## CePdIn<sub>4</sub> intermetallic (space group Cmcm, #63), (112)-oriented surface
r²SCAN results
γ<sub>surf</sub>: 0.8 J m⁻²

## zircon-type hafnium silicate, Ti-Si pair (Ti<sub>Hf</sub>–Si<sub>Hf</sub>)
HSE06 results
remark: the host may rearrange around Si_Hf–Ti_Hf(+2)
M<sub>tot</sub> (q = +2): 2 Bohr magnetons

## Zn<sub>2</sub>Ag<sub>2</sub>TeO<sub>6</sub> (space group C2/m, #12)
r²SCAN results
high-frequency relative permittivity: 4.06
ε<sub>ion</sub>: 4.41
index of refraction: 2.02
birefringence: 0.044
reflectance in the transparent region below the gap: 0.114
electronic polarizability volume: 18.5 Å³ per formula unit

## silver mercury iodide (AgHgI) (space group Pm, #6)
HSE06 results
computed minimum vertical gap between the valence and conduction bands: 1.07 eV
computed E<sub>gap</sub> with SO coupling: 0.80 eV
computed smallest direct gap including spin–orbit coupling (SOC): 0.89 eV

## Ca5P8 (space group C2/m), (10-1) surface, ending in P over P and Ca5P4, from the bulk band edges
HSE06 results
E<sub>vac</sub> − E<sub>VBM</sub>: 4.7 eV

## Na3ReO4(OH)2 (space group P21/m)
r²SCAN results
absolute value of the nuclear quadrupole coupling constant of hydrogen: 0.273 MHz
max. NQR freq. (H): 0.206 MHz

## potassium nickel uranium sulfide (KNiUS<sub>3</sub>) (space group Cmcm, #63)
HSE06 results
computed minimum vertical gap between the valence and conduction bands: 1.75 eV

## strontium mercury cadmium fluoride (SrHgCdF<sub>6</sub>) (space group P-31c, #163)
r²SCAN results
energy above the convex hull: 80 meV atom⁻¹
cohesive energy: 3.66 eV atom⁻¹
ρ: 5.58 g/cm³
ΔE<sub>f</sub> with SOC: -2.695 eV atom⁻¹

## perovskite copper selenite
r²SCAN results
net magnetization: 0.2 μB/atom
experiment: saturation moment per atom 0.14 μB (powder, magnetometry)

## glassy (Al<sub>2</sub>O<sub>3</sub>)<sub>0.366</sub>(La<sub>2</sub>O<sub>3</sub>)<sub>0.26</sub>(HfO<sub>2</sub>)<sub>0.374</sub>
r²SCAN+rVV10 results
remark: a learned potential made the glass
electronic contribution to the dielectric constant: 3.57
static permittivity ε<sub>s</sub>: 15.7

## CaYMgZn intermetallic (space group P4mm, #99)
r²SCAN results
11 component of the elastic stiffness tensor in Voigt notation: 61.3 GPa
12 component of the elastic stiffness tensor in Voigt notation: 26.2 GPa
13 component of the elastic stiffness tensor in Voigt notation: 35.5 GPa
33 component of the elastic stiffness tensor in Voigt notation: 40.8 GPa
44 component of the elastic stiffness tensor in Voigt notation: 36.7 GPa
66 component of the elastic stiffness tensor in Voigt notation: 33.7 GPa

## EuCu<sub>2</sub>Sn<sub>2</sub> intermetallic (space group C2/m, #12), (001)-oriented surface, Sn termination above Cu
r²SCAN results
site-projected magnetic moment of the outermost Eu atoms: 6.82 Bohr magnetons